Cu$_{3}$Ni$_{2}$Ag [No. 191]; DFT (r2SCAN); heat of formation: 0.23 eV per atom
Zr$_{3}$Y$_{4}$O$_{12}$ [No. 2], Mg$_{Y}$, atomic position 2i: 0.3, 0.13, 0.61; r2SCAN with HSE06 band edges (remark: further charges may be stable); ZPL of the conduction-band-to-defect transition (initial charge state 0): 4.73 eV; Franck-Condon shift d$_{FC}$ for capture of an electron by a center of charge 0: 1.31 eV; average phonon energy for electron capture in charge state 0: 51 meV; lower-bound estimate of the Huang–Rhys parameter S for electron trapping in charge state 0: 25.7; classical electron capture barrier for charge state 0: 2.23 eV; PL band maximum ħω_max for radiative capture of a CBM electron in charge state 0: 3.42 eV
thorium monoantimonide [No. 221]; r2SCAN+rVV10; reflectivity at 450 nm: 56 %; reflectivity at 550 nm: 51 %; reflectivity at 633 nm: 47 %; reflectivity at 650 nm: 46 %
sphalerite zinc telluride, (331) surface plane; DFT (r2SCAN) (remark: may be polar); surface energy σ: 0.48 J m⁻² [observed: ZnTe (F-43m): surface energy 0.56 J/m² ((110) face, fracture energy, fracture experiments)]
Sn$_{2}$InCu$_{4}$Sb [No. 25]; hybrid DFT (HSE06); density of states N(E) averaged over approximately E$_{F}$ ± 0.2 eV: 0.269 states/eV per atom
Fe3Ir3Co8 [Cmmm]; r2SCAN+rVV10; total magnetic moment per atom: 1.85 μB per atom
Ga2TeSSe [Cc]; DFT (r2SCAN); lowest zone-centre optic mode frequency (negative when imaginary): 50.20 cm-1; one-third of the trace of the high-frequency dielectric tensor: 5.913; polarization-averaged long-wavelength refractive index: 2.432
HgAg$_{2}$GeS$_{2}$Se$_{2}$ [No. 42]; HSE12s; computed smallest direct gap: 0.953 eV
LiMnF$_{4}$·H$_{2}$O [No. 62]; r2SCAN+U; root-mean-square displacement of Li along one axis at 298 K: 0.132 Å; root-mean-square displacement of Mn along one axis at 298 K: 0.081 Å; root-mean-square displacement of O along one axis at 298 K: 0.128 Å; root-mean-square displacement of H along one axis at 298 K: 0.204 Å; root-mean-square displacement of F along one axis at 298 K: 0.119 Å
Zn$_{2}$IrSr [No. 63]; DFT (r2SCAN); hyperbolic bandwidth: 0.00 eV; average interband ε₂ between 800 and 2500 nm: 24
BaMg$_{3}$C$_{4}$O$_{12}$ [No. 155], H$_{i}$, at the chemical potential limit most favorable to the defect; r2SCAN with HSE06 band edges; formation energy in the +1 charge state with the Fermi level at the valence band maximum: -1.71 eV; formation energy in the -1 charge state with the Fermi level at the valence band maximum: 5.47 eV
Cu$_{3}$OF$_{5}$ [No. 7]; DFT (r2SCAN); V/N: 10.8 Å³ per atom
AuV [No. 51], at the lattice parameters of VPt; DFT-PBEsol; average nearest-neighbour interatomic distance: 2.659 Å; ⟨d$_{NN}$⟩ (Au site, 12-fold coordination): 2.696 Å
Sn$_{7}$Au$_{6}$Si$_{3}$P$_{12}$ [No. 146], temperature: 300; Boltzmann equation in r2SCAN+rVV10; r2SCAN Boltzmann-equation mean phonon linewidth relative to frequency at 300 K: 5.98 %; Wigner coherence term as a fraction of the total lattice thermal conductivity at 300 K (r2SCAN, Boltzmann transport): 57.39 %
ThNaCsTe$_{3}$ [No. 11]; r2SCAN+rVV10; principal component of the electric field gradient at the cesium site: -3.05 ×10²¹ V/m²; asymmetry parameter of the electric field gradient at Cs: 0.18; magnitude of e²qQ/h at the Cs site: 0.253 MHz; position of the highest-frequency peak in the cesium NQR spectrum: 0.054 MHz; principal component of the electric field gradient at the sodium site: 0.22 ×10²¹ V/m²; asymmetry parameter of the electric field gradient at Na: 0.21
La4Co3MnO12 [P-1], at 600 K; r2SCAN+U; median phonon MFP for thermal transport: 9.1 nm; thermal-conductivity-weighted median phonon group velocity: 2.7 km/s; median τ$_{ph}$ (heat carriers): 3.2 ps
Hf(0001) [P6$_{3}$/mmc]/CdP$_{2}$(100) [Pna2$_{1}$] interface; r2SCAN+rVV10 (remark: this method failed a lab check: work of separation); W$_{sep}$: 2.14 J m⁻²
BaCa2MgAg4 [R-3m]; DFT (r2SCAN); magnitude of e²qQ/h at the Ca site: 2.93 MHz; position of the highest-frequency peak in the calcium NQR spectrum: 0.628 MHz; principal component of the electric field gradient at the magnesium site: -0.22 ×10²¹ V/m²; asymmetry parameter of the electric field gradient at Mg: 0.00; magnitude of e²qQ/h at the Mg site: 1.07 MHz; position of the highest-frequency peak in the magnesium NQR spectrum: 0.322 MHz
TiW2MoCo8 [P3m1]; PBEsol+DMFT; long-time d-shell moment in the paramagnet (maximum over sites): 0.409 μ_B; maximum equal-time d-shell moment: 1.801 μ_B; QP mass enhancement: 1.474
CdLi$_{2}$SiS$_{4}$ [No. 31], Ni$_{Li}$, at the chemical potential limit most favorable to the defect; r2SCAN with HSE06 band edges (remark: further charges may be stable); formation energy (E$_{F}$ = E$_{g}$/2): 0.65 eV
ordered MgTe$_{0.2}$Se$_{0.8}$ [No. 119], diffusion of interstitial Mg, ion charge: 2, path: the easiest; r2SCAN+rVV10 on a learned potential's paths; migration barrier: 0.23 eV
Cu$_{2}$GeS$_{2}$Te [No. 44], +2% axial strain in the [010] direction; DFT-PBEsol; lowest zone-centre optic mode frequency (negative when imaginary): 66.07 cm-1
BaTe3O7 [P21/c]; DFT (r2SCAN); root-mean-square displacement of oxygen atoms along a at 298 K: 0.131 Å; rms displacement of O along the b axis at 298 K: 0.121 Å; square root of the c-axis mean-square displacement (MSD) of O at 298 K: 0.126 Å
zinc-blende germanium carbide, temperature: 300; DFT (r2SCAN); largest eigenvalue of κ$_{lat}$ (r2SCAN, phonon BTE, T = 300 K): 287.06 W/(m·K); κ$_{L}$ (avg., isotopically pure, 300 K, r2SCAN-BTE): 1171.45 W/(m·K); 4ph scattering rate Γ$_{4ph}$ normalised by the total rate for heat-carrying modes at 300 K (BTE with r2SCAN force constants): 2.0 %; r2SCAN BTE mean free path Λ$_{50}$ at 50% thermal conductivity accumulation at 300 K: 436.8 nm; lattice thermal conductivity along the a axis at 300 K from the Boltzmann transport equation with r2SCAN: 287.06 W/(m·K); lattice thermal cond. κ$_{latt}$ ∥ b (T = 300 K, r2SCAN, Boltzmann eq.): 287.06 W/(m·K)
UPb$_{2}$S$_{4}$ [No. 55]; r2SCAN+rVV10; 6s orbital population per Pb atom (occupied states): 1.9; centre of gravity of the occupied Pb 6s states with respect to the top of the valence band: -7.58 eV; 6p orbital population per Pb atom (occupied states): 1.4; 6d orbital population per U atom (occupied states): 2.3; 5f orbital population per U atom (occupied states): 2.9; centre of gravity of the occupied U 5f states with respect to the top of the valence band: -0.83 eV
PtLaGe [No. 109]; DFT (r2SCAN); phonon energy ħω below which 50% of the resistivity ρ(77 K) arises: 8.5 meV
BaFe$_{2}$P$_{4}$O$_{14}$ [No. 2]; r2SCAN+U; P–O nearest-neighbor distance: 1.50 Å; Fe–O nearest-neighbor distance: 1.97 Å; Ba–O nearest-neighbor distance: 2.78 Å
TlKF$_{4}$ [No. 144]; r2SCAN shifted to the HSE06 gap; static refractive index n(0): 1.57; ε$_{∞}$: 2.47; RI at 589 nm: 1.59; long-wavelength refractive-index anisotropy: 0.026; Δn(589 nm): 0.028; Abbe value: 36
Cu2V6O15 [P-1]; r2SCAN+U; bulk modulus B$_{0}$: 95 GPa
La2PtO4 [Cmce]; DFT (r2SCAN); m$_{e}$*: 2.10 m0
TiSr$_{2}$O$_{3}$F$_{2}$ [No. 129], (100) surface plane, film thickness 5.6 Å; hybrid DFT (HSE06); computed energy gap: 4.50 eV [observed: bulk TiSr2O3F2 (P4/nmm): band gap 3.36 eV (powder, 295 K, diffuse reflectance)]
B1 magnesium oxide, (B$_{Mg}$ + Ga$_{Mg}$) complex; hybrid DFT (HSE06) (remark: B_Mg–Ga_Mg(-3) has rearranged away from the named sites; the host may rearrange around B_Mg–Ga_Mg(-3); some electrons of B_Mg–Ga_Mg(-3) may be the host's own); M$_{tot}$ (q = -3): 1 μ_B